When AlN (P63mc, Z = 2) is measured, the conventional cell volume is 41.72 Å³. When Rb2In4O7 (P-31m, 13 atoms per cell) is measured, the conventional cell volume is 201 Å³. When GdNi3 (R-3m, hexagonal axes, Z = 9, diffraction) is measured, the conventional cell volume is 529.2 Å³. When RbI (fcc, Fm-3m, Z = 4, 298 K) is measured, the conventional cell volume is 395.8 Å³. Researchers measured Cr3B7ClO13 (F-43c, 192 atoms per cell, diffraction) and found that its conventional cell volume is 1786 Å³. When Li8Bi2PdO10 (C2/m, Z = 2, diffraction) is measured, the conventional cell volume is 435.6 Å³. Researchers measured WB (α, MoB type, I41/amd, 16 atoms per cell) and found that its conventional cell volume is 164.3 Å³. When H3C6SBrN2 (P-1, 26 atoms per cell, 293 K, diffraction) is measured, the conventional cell volume is 339.1 Å³. Researchers measured C7H6N6O2 (P-1, Z = 2, 295 K, diffraction) and found that its conventional cell volume is 444.5 Å³. Researchers measured C9H12I (P-1, Z = 2, 100 K, diffraction) and found that its conventional cell volume is 383.2 Å³. When PC4S4N4Cl2F6 (C2/c, Z = 4, 293 K, diffraction) is measured, the conventional cell volume is 1445 Å³. Researchers measured PdCl2 (Pnnm, 6 atoms per cell, diffraction) and found that its conventional cell volume is 140 Å³.